Calculated properties

- magnesium germanide (Mg2Ge) (No. 129): GGA-PBEsol lowest optical phonon at the zone centre (negative if imaginary) 102.6 cm⁻¹, mean linear thermal expansion coefficient at 300 K 22.38 10⁻⁶/K, thermal expansion coefficient across the c axis at 300 K 26.94 10⁻⁶/K, thermal expansion coefficient along the c axis at 300 K 13.26 10⁻⁶/K, mean Grüneisen parameter at 300 K 1.811, heat capacity at constant pressure at 300 K 73.29 J/(mol K); vs experiment: Mg2Ge (Fm-3m): linear thermal expansion coefficient = 15 10⁻⁶/K (300 K), linear thermal expansion coefficient = 15 10⁻⁶/K (300 K, quoted from Chung et al.), Grüneisen parameter = 1.46 (polycrystal, 295 K, macroscopic value from thermal expansion and calorimetry), heat capacity = 16.62 cal/(mol K) (298 K)
- InB₃N₄ (No. 215): GGA-PBEsol lowest optical phonon at the zone centre (negative if imaginary) 271.3 cm⁻¹, mean electronic relative permittivity 5.662, mean linear thermal expansion coefficient at 300 K 4.719 10⁻⁶/K, mean Grüneisen parameter at 300 K 1.376, heat capacity at constant pressure at 300 K 110.64 J/(mol K), entropy at 298.15 K 76.864 J/(mol K)
- CdAlPSe (No. 160): r²SCAN lowest optical phonon at the zone centre (negative if imaginary) 65.00 cm⁻¹, mean linear thermal expansion coefficient at 300 K 4.716 10⁻⁶/K, thermal expansion coefficient across the c axis at 300 K 4.573 10⁻⁶/K, thermal expansion coefficient along the c axis at 300 K 5.004 10⁻⁶/K, mean Grüneisen parameter at 300 K 0.627, heat capacity at constant pressure at 300 K 90.08 J/(mol K)
- SnPtS₄ (No. 74): PET-OMAD-S (machine-learned potential) lowest optical phonon at the zone centre (negative if imaginary) 57.46 cm⁻¹, mean linear thermal expansion coefficient at 300 K 3.040 10⁻⁶/K, mean Grüneisen parameter at 300 K 0.225, heat capacity at constant pressure at 300 K 134.46 J/(mol K), entropy at 298.15 K 168.18 J/(mol K)
- α-boron (B) (No. 166), under 7.5 GPa: PET-OMAD-S (machine-learned potential) lowest optical phonon at the zone centre (negative if imaginary) 513.1 cm⁻¹, mean linear thermal expansion coefficient at 300 K 2.569 10⁻⁶/K, thermal expansion coefficient across the c axis at 300 K 1.185 10⁻⁶/K, thermal expansion coefficient along the c axis at 300 K 5.337 10⁻⁶/K, mean Grüneisen parameter at 300 K 0.651, heat capacity at constant pressure at 300 K 10.63 J/(mol K); vs experiment: B (phase not stated) at ambient pressure: linear thermal expansion coefficient = 4.8 10⁻⁶/K (polycrystal, 298 to 573 K), linear thermal expansion coefficient = 5 10⁻⁶/K (296 K, boron fibre, density 2.4 g/cm3); B (rhombohedral, R-3m) at ambient pressure: heat capacity = 11.1 J/(mol K); B (β, R-3m) at ambient pressure: linear thermal expansion coefficient = 5 10⁻⁶/K (273 to 373 K); B (β, rhombohedral, R-3m) at ambient pressure: Grüneisen parameter = 1 (high-temperature value, thermal expansion)
- TiTaNbAl (No. 216): PET-OMAD-S (machine-learned potential) lowest optical phonon at the zone centre (negative if imaginary) 147.2 cm⁻¹, mean linear thermal expansion coefficient at 300 K 8.437 10⁻⁶/K, mean Grüneisen parameter at 300 K 1.602, heat capacity at constant pressure at 300 K 93.44 J/(mol K), entropy at 298.15 K 124.56 J/(mol K)
- monoclinic tungsten diphosphide (WP2): r²SCAN lowest optical phonon at the zone centre (negative if imaginary) 142.1 cm⁻¹, mean linear thermal expansion coefficient at 300 K 6.245 10⁻⁶/K, mean Grüneisen parameter at 300 K 1.514, heat capacity at constant pressure at 300 K 65.25 J/(mol K), entropy at 298.15 K 67.89 J/(mol K)
- PtRh (No. 166): PET-OMAD-S (machine-learned potential) lowest optical phonon at the zone centre (negative if imaginary) 129.9 cm⁻¹, mean linear thermal expansion coefficient at 300 K 10.50 10⁻⁶/K, thermal expansion coefficient across the c axis at 300 K 10.10 10⁻⁶/K, thermal expansion coefficient along the c axis at 300 K 11.30 10⁻⁶/K, mean Grüneisen parameter at 300 K 3.148, heat capacity at constant pressure at 300 K 49.04 J/(mol K)